Simulation summary

| compound | symmetry | system | theory | remark | result | lab value |
|---|---|---|---|---|---|---|
| LiMg₆Zn₂ScO₁₀ | C2/m | - | r2SCAN | - | volume 9.5 Å³ per atom | - |
| Cs₂AcIO₆ | Fm-3m | temperature: 300 | self-consistent phonons (a learned potential corrected by r2SCAN, on DFT's structure as the potential relaxed it when warm) | - | lowest static frequency in the superlattice at 300 K by SCPH in a potential corrected to r2SCAN 46 cm⁻¹; static frequency of the softest mode that doubles the cell at 300 K by SCPH in a potential corrected to r2SCAN 68 cm⁻¹; static frequency of the lowest optical mode at Γ at 300 K by SCPH in a potential corrected to r2SCAN 97 cm⁻¹; anharmonicity σ at 300 K by SCPH in a potential corrected to r2SCAN 0.20; volume at 300 K by SCPH in a potential corrected to r2SCAN 17.42 Å³ per atom; vibrational free energy at 300 K by SCPH in a potential corrected to r2SCAN 14.4 meV per atom | - |
| rhombohedral BaTiO₃ | - | +3% uniaxial strain along [0001] | PBEsol | - | energy relative to the unstrained cell 7.442 meV/atom; uniaxial stress, positive in tension 6.307 GPa | - |
| zinc blende GaP | - | - | PET-OMat-S (machine-learned potential) | - | volume 20.9 Å³ per atom | volume 20.24 Å³/atom (diffraction) |
| ZnH₂P₂O₅ | I4₁ | - | PBE | - | density 1.15 g/cm³; energy above competing phases 41 meV/atom; cohesive energy 4.34 eV/atom | - |
| L11 PtAg | R-3m | - | EAM (force field) | - | lowest optical phonon at the zone centre (negative if imaginary) 76.23 cm⁻¹ | - |
| gamma TiAl | - | at 5 GPa | PBEsol | - | lowest optical phonon at the zone centre (negative if imaginary) 285.1 cm⁻¹; resistivity from phonons at 300 K (in the basal plane) 15.43 μΩ cm; resistivity from phonons at 300 K (along c) 29.04 μΩ cm; electron-phonon coupling constant λ 0.436; electrons' mean free path at 300 K 5.354 nm | TiAl (phase not stated) at ambient pressure: resistivity 48.5 μΩ cm (fused sample) |
| Cs2MnS2 | Ibam | - | HSE06 | - | computed least direct gap 3.75 eV | - |
| La₂YbPb | P4/mmm | - | r2SCAN | - | formation energy -0.46 eV per atom | - |
| KScCr₂O₈ | C2/m | - | r2SCAN | without LO-TO splitting | highest zone-center phonon 1038 cm⁻¹ | - |
| pyrite-type PtSb2 | Pa-3 | - | PBEsol | - | bulk modulus 121 GPa | - |
| RbLi₂ScSb₂ | P-3m1 | - | HSE06 | - | computed least direct gap 1.10 eV | - |
| RhSe₂ | P4₂/mnm | - | PBEsol | - | density 7.169 g/cm³; mean distance to the nearest neighbour 2.431 Å; lattice constant a 5.584 Å; lattice constant c 3.876 Å; mean distance from the Se site to its 3 nearest neighbours 2.451 Å | RhSe2 (pyrite, Pa-3): density 8.012 g/cm³ (powder, X-ray density) |
| NbSiAs | P4/nmm | -2.4% biaxial strain in the (001) plane | PBE | - | volume 15.8 Å³ per atom | unstrained NbSiAs (P4/nmm): volume 16.04 Å³/atom (diffraction) |
| BaSrSnTiO₆ | Pmm2 | - | PBE | - | elastic Debye temperature 509.8 K | - |
| Mn2FeTa2O8 | C2/c | - | PBE+U | - | largest spin moment on one atom 4.580 μB | - |
| β-cristobalite SiO₂ | I-42d | -1% biaxial strain in the (001) plane | PET-OMAD-S+D3(BJ) (machine-learned potential) | - | volume 14.2 Å³ per atom | unstrained SiO2 (P3221): volume 12.56 Å³/atom (diffraction) |
| KTiAs | P4/nmm | - | r2SCAN | - | formation energy -0.71 eV per atom | - |
| GaBNP | P3m1 | +2.4% biaxial strain in the (0001) plane | GW (G0W0 from PBE) | - | computed smallest direct gap 1.373 eV | - |
| Li₂Mn₃O₂F₄ | C2 | - | r2SCAN+U | - | density 3.70 g/cm³; energy above competing phases 83 meV/atom | - |
| ordered Hg₀.₅Zn₀.₅Se | R3m | - | optB88-vdW | without LO-TO splitting | highest zone-center phonon 196 cm⁻¹ | - |
| LaAl4 | I4/mmm | - | PBE | - | volume 21.3 Å³ per atom | - |
| BaPa₂O₆ | P-62m | - | r2SCAN | - | formation energy -3.38 eV per atom | - |
| LiNi₂Si | Fm-3m | - | r2SCAN | - | phonon-limited resistivity at 300 K along the best direction in r2SCAN 6.36 μΩ cm; ratio of the highest to the lowest resistivity by direction in r2SCAN 1; phonon-limited resistivity at 77 K by Ziman's formula in r2SCAN 0.81 μΩ cm; rise of the phonon-limited resistivity with temperature at 300 K in r2SCAN 0.38 % per K; Drude lifetime of the electrons at 300 K in r2SCAN 15.8 fs; plasma energy in r2SCAN 6.98 eV | - |
| Li2AlRhS4 | P-3m1 | - | r2SCAN | - | density 3.56 g/cm³; energy above competing phases 39 meV/atom; cohesive energy 4.18 eV/atom | - |
| In₂AlN₃ | I-4m2 | - | PBEsol on HSE06 bands + SOC | - | electron mobility at 300 K (mean over directions) 1435 cm²/(V s); electron mobility at 300 K (in the basal plane) 1502 cm²/(V s); electron mobility at 300 K (along c) 1303 cm²/(V s); hole mobility at 300 K (mean over directions) 74.31 cm²/(V s); hole mobility at 300 K (in the basal plane) 76.40 cm²/(V s); hole mobility at 300 K (along c) 70.14 cm²/(V s) | - |
| Nb3GeC | Cmcm | wavelength: 633, thickness: 10 | PBEsol | - | least plasma energy over polarisations 2.82 eV; reflectance at 633 nm 57 %; plasmonic quality −ε1/ε2 at 633 nm 0.00; lightness L* 79; redness a* 1; yellowness b* 4 | - |
| Cd4S3Se | P-43m | - | PET-OMat-S (machine-learned potential) | - | mean lattice thermal conductivity at 300 K 11.03 W/(m K); mean lattice thermal conductivity at 300 K with a single isotope of each element 11.35 W/(m K) | - |
| ZnO grown in a hydrogen ambient (10^0 bar, 1300 °C, anion share 1) with Li at a doping level of 10^18 cm⁻³ and given a post-growth anneal at 800 °C | - | - | VASP (PBEsol) | hydrogen from H2 or its compound with the anion, whichever gives it the lower chemical potential | Fermi level at 300 K 0.173 eV; acceptor level 0.234 eV; log10 of the compensating charge per cm³ 12.3; log10 of the solubility per cm³ 21.48; supersaturation -1.62 eV | - |
| Li₄SrP₂ | R-3m | - | r2SCAN | - | density 2.36 g/cm³; energy above competing phases -13 meV/atom; cohesive energy 3.09 eV/atom | - |
| Rb₆Po₂S | P-3m1 | - | the RPA on the volume (on PBEsol's orbitals) | - | volume by the RPA 48.43 Å³ per atom | - |
| Ag₃I₅ | R-3m | - | r2SCAN+rVV10 | - | density 6.00 g/cm³; cohesive energy 2.27 eV/atom | - |